| Formula | Space group | Case | Theory | Remark | Result | experiment |
|---|---|---|---|---|---|---|
| CrPbTeO6 | C2, #5 | - | r²SCAN + spin-orbit coupling | - | magnetic anisotropy constant 0.032 MJ/m³; magnetic anisotropy energy 0.025 meV per magnetic atom | - |
| YCaB2S6 | R-3, #148 | P = 0.5 GPa | DFT (PBEsol) | - | volume 22.0 Å³/atom | - |
| TiSi | Cmcm, #63 | (111) surface, Si termination above Ti | r2SCAN meta-GGA | - | tensile surface stress averaged over directions 2.0 N/m | - |
| Sn3Zr5C | P6_3/mcm, #193 | - | r2SCAN meta-GGA | - | magnetic moment 0.00 μB/atom | - |
| AlZn2V | P4/mmm, #123 | - | r2SCAN meta-GGA | - | log moment slope with log volume 8.79; hydrostatic bulk modulus 103 GPa | - |
| MgSTe (Te content 56.25%)/InAlSb (In content 6.25%) heterostructure grown on GaSb(110) | - | - | HSE06 + spin-orbit coupling | this method failed a lab check: barrier for electrons | electron barrier from the first layer into the second 0.107 eV | - |
| FeYF6 | Fm-3m, #225 | - | r²SCAN+U shifted to the HSE06 gap | - | onset of direct absorption at 10 per μm 6.54 eV; direct absorption at 589 nm 0.00 per μm; efficiency of an ideal solar cell 0.5 μm thick by direct absorption 0.0 % | - |
| RbAg5S3 | P-62c | - | r2SCAN meta-GGA | - | volume 23.6 Å³/atom | volume = 22.70 Å³/atom (296 K, diffraction) |
| Mn2ZnF6 | P4_2/mnm, #136 | (001) surface, a half-occupied layer of ZnF2 termination above MnF2 | r²SCAN+U | - | surface energy 0.79 J/m2 | - |
| K6AlP3 | P21/m | - | r²SCAN+rVV10 | - | electron effective mass 0.30 m_e | - |
| TiCuTlSe3 | P2_1/m, #11 | - | r²SCAN shifted to the HSE06 gap | - | theoretical onset above band gap 0.20 eV; onset of direct absorption at 10 per μm 1.44 eV; direct absorption at 589 nm 23 per μm; efficiency of an ideal solar cell 0.5 μm thick by direct absorption 24.2 % | - |
| Y3LaS6 | P2_1/m, #11 | - | r²SCAN + spin-orbit coupling | - | undoped conductivity over relaxation time (900 K) 0.00076 ×10¹⁸ per Ω m s | - |